First-principles data

Formula, Space group, Case, Theory, Remark, Result, observed
silica(110) (I4̄2d) covered by SrIn₂P₂(0001) (P6₃/mmc), -, -, r²SCAN+rVV10 with HSE06 band edges, -, valence offset (film less substrate) 4.21 eV; conduction offset (film less substrate) -2.62 eV, -
Rh2Al8Si, C2/m, -, DFT-r2SCAN, -, elastic constant (C46) -3.3 GPa, -
Rb₂Se₂, P6̄2m, "I_Se center, 4h position, fractional coordinates 1/3, 2/3, 0.2, in the growth environment where the defect forms most easily", r²SCAN+rVV10 with HSE06 band edges, further charges may be stable, formation energy with Fermi level at valence band top (charge +1) 0.63 eV; formation energy with Fermi level at valence band top (charge 0) 0.62 eV; formation energy with Fermi level at valence band top (charge -1) 1.70 eV, -
Mg₂Ni₂RhZn₅, P4/mbm, -, DFT-r2SCAN, -, width of hyperbolic range 0.00 eV; mean interband ε2 from 800 to 2500 nm 29, -
amorphous Mg0.7B0.3O0.99N0.11 on GaN, -, -, DFT-r2SCAN, a learned potential made the glass, insulator density 2.591 g/cm³; insulator's optical permittivity 2.678, -
Ba₂GaNbO₆, Fm3̄m, Vac_Ba center, DFT-HSE06, -, transition level above valence band (0/-2) 0.76 eV; transition level below conduction band (0/-2) 4.05 eV, -
Ru₂NbAl, Fm3̄m, electron transport, r²SCAN with spin–orbit coupling, "The undoped crystal's own electrons and holes change the coefficient by 10 μV/K or more up to 10²⁰ per cm³ at 300 K, up to 10²⁰ at 600 K and up to 10²⁰ at 900 K, and the second set's often at heavier doping and lower temperature too. Those values, of which some even have their sign reversed, hang on the overlap, and on giving electrons and holes the same relaxation time. HSE06 gives these bands a gap of 0.19 eV", Seebeck coefficient at 600 K (doping 1e+18 per cm³) 7 μV/K; Seebeck coefficient at 600 K (doping 1e+19 per cm³) 4 μV/K; Seebeck coefficient at 600 K (doping 1e+20 per cm³) -24 μV/K; Seebeck coefficient at 600 K (doping 1e+21 per cm³) -45 μV/K, -
NaCaVF6, P42nm, "F 1s core level, reference: LiF, in space group 225", DFT-r2SCAN, -, initial state part of the shift 4.14 eV, -
delta′-SrSiO3, P21/c, "Sr vacancy, site 4e at 0.22 0.1 0.13", DFT-HSE06, -, transition level above valence band (+2/+1) 0.37 eV; transition level below conduction band (+2/+1) 6.14 eV; transition level above valence band (+1/0) 0.78 eV; transition level below conduction band (+1/0) 5.73 eV; transition level above valence band (0/-2) 1.47 eV; transition level below conduction band (0/-2) 5.03 eV, -
ordered CdSiAs₁.₅P₀.₅, C2, -, Boltzmann equation in r²SCAN, -, "share of the lattice thermal conductivity that is tunnelling between modes at 300 K by the Boltzmann equation in r2SCAN 0.71 %; ratio of the best direction's lattice thermal conductivity to the worst's at 300 K by the Boltzmann equation in r2SCAN 1.19; lattice thermal conductivity in its worst direction at 300 K by the Boltzmann equation in r2SCAN 7.64 W/(m K); mean width of the phonons, as a share of their frequency, at 300 K by the Boltzmann equation in r2SCAN 0.96 %; mean lattice thermal conductivity in r2SCAN at 300 K 8.37 W/(m K)", -
ordered AgIn₀.₅Ga₀.₅S₂, I4̄, "temperature: 600, bands: hse06, doping: 19", "Boltzmann transport at a constant relaxation time (r²SCAN's bands fitted to HSE06's, with spin-orbit coupling)", -, Seebeck coefficient with 10¹⁹ holes per cm³ at 600 K from the bands alone 489 μV/K; conductivity mass with 10¹⁹ holes per cm³ at 600 K 1.26 mₑ; complexity factor with 10¹⁹ holes per cm³ at 600 K 2.4; peak power factor with holes at 600 K for 10 fs 35.2 μW/(cm K²); peak power factor with holes at 600 K for 10 fs along the best axis 37.5 μW/(cm K²); ratio of the best axis's peak power factor with holes at 600 K to the worst axis's at that doping 1.2, -
Sr₁₇O₁₆(O₂), P6̄m2, -, "a learned potential, on slabs that it relaxed and DFT didn't", -, "mean surface energy of the equilibrium shape, from slabs that a learned potential relaxed and DFT didn't 0.95 J/m²; share of the equilibrium shape on its main form of face, from slabs that a learned potential relaxed and DFT didn't 36 %; flatness of the equilibrium shape, from slabs that a learned potential relaxed and DFT didn't 1.18; elongation of the equilibrium shape, from slabs that a learned potential relaxed and DFT didn't 1; sphericity of the equilibrium shape, from slabs that a learned potential relaxed and DFT didn't 0.94", -
strontium pyrotantalate, Cmc2₁, +3% isotropic strain within the (001) plane, DFT-r2SCAN, -, lattice constant a 4.084 Å; lattice constant b 28.18 Å; lattice constant c 5.600 Å; density 6.691 g/cm³; mean distance to the nearest neighbour 2.066 Å; shortest distance from Sr to its first shell of neighbours 2.523 Å, "Sr2Ta2O7 (Cmc21): a = 3.94, b = 27.15, c = 5.692 Å (diffraction, on the paper's own axes)"
NbIrPb, F-43m, -, mBJ, -, calculated band gap 0.84 eV, -
CuAl5Se8, F-43m, at 600 K, DFT-r2SCAN, -, cubic forces at classical thermal displacements percent of harmonic 25; four phonon percent of heat carrying phonons scattering 11; tunnelling percent of conductivity 14, -
hexagonal LaH3O3, P63/m, "(0001) surface, 7.6 Å film", DFT-r2SCAN, -, surface electron affinity 1.05 eV, -